We ran PBE on CeOs₂Si₂ (No. 139) and found that its magnetization M is 0.00 μB per atom.

When NaCu₃Te₂ (No. 12) is calculated with r2SCAN, the formation enthalpy is -0.32 eV atom⁻¹.

We ran PET-OMAD, harmonic (on a structure that the potential relaxed and DFT didn't) on Mo₃Ir (No. 223) and found that its lowest Γ-point optical phonon frequency from a machine-learned potential (negative if imaginary) is 90 1/cm, its MLIP highest zone-center phonon frequency without the non-analytical correction is 263 1/cm, its lowest cell-doubling zone-boundary phonon frequency (MLIP, imaginary modes shown as negative) is 65 1/cm, its most negative phonon frequency (MLIP, 0 if no imaginary modes) is 0 1/cm, its maximum phonon frequency (machine-learning potential) is 277 1/cm and its ⟨ω_ph⟩ (ML potential) is 151 1/cm.

We ran PBEsol on zinc-blende GaP (-0.8% biaxial strain in the (001) plane) and found that its volume is 19.9 Å³ per atom. Experimentally, unstrained GaP (F-43m) has a volume of 20.24 Å³/atom (diffraction).

We ran r²SCAN+U on LiMnRe₃O₁₂ (No. 1) and found that its crystal density is 3.73 g/cc.

When Ti2RuMo (P4/mmm) is calculated with r2SCAN, the lowest ω_opt(Γ) (< 0 if imaginary) is 147.9 1/cm, the e-ph resistivity at 300 K (I ∥ ab) is 11.05 μΩ-cm, the ρ_c (phonon-limited, 300 K) is 12.92 μΩ-cm, the EPC constant λ is 0.478 and the electron MFP at 300 K is 6.892 nm.

When Au₂PdSn (No. 187) is calculated with PBEsol, the lowest ω_opt(Γ) (< 0 if imaginary) is 87.59 1/cm.

We ran r2SCAN on full-Heusler Fe₂TiGe and found that its ω_max(Γ) without LO-TO splitting is 306 1/cm, its lowest optical phonon frequency is 247 1/cm and its root-mean-square vibrational frequency is 244 1/cm.

When ZrNbC (R3m) is calculated with PET-MAD-S 1.6 (machine-learned potential), the lowest ω_opt(Γ) (< 0 if imaginary) is 150.0 1/cm.

When the alpha-Co₂Si(010) surface (5.6 Å film) is calculated with PBE, the magnetization M is 0.57 μB per atom.

When NaInSe2 (R-3m) is calculated with LDA, the computed band gap is 0.96 eV.

We ran r²SCAN+U on WO3 (Ima2) and found that its formation enthalpy is -2.18 eV atom⁻¹. Measurements on WO3 (yellow, P21/c) find a formation enthalpy of -200.8 kcal/mol (298 K).

We ran PBEsol on Si₂GeSn (No. 42) (-1.5% uniaxial strain along [010]) and found that its volume is 25.1 Å³ per atom.

When BeTa₂O₆ (No. 136) is calculated with r2SCAN, the magnetization M is 0.00 μB per atom.

We ran r2SCAN on Zr₅Al₃ (No. 140) and found that its magnetization M is 0.32 μB per atom.

We ran r²SCAN+rVV10 on ScHBr₂ (No. 194) and found that its volume is 19.3 Å³ per atom.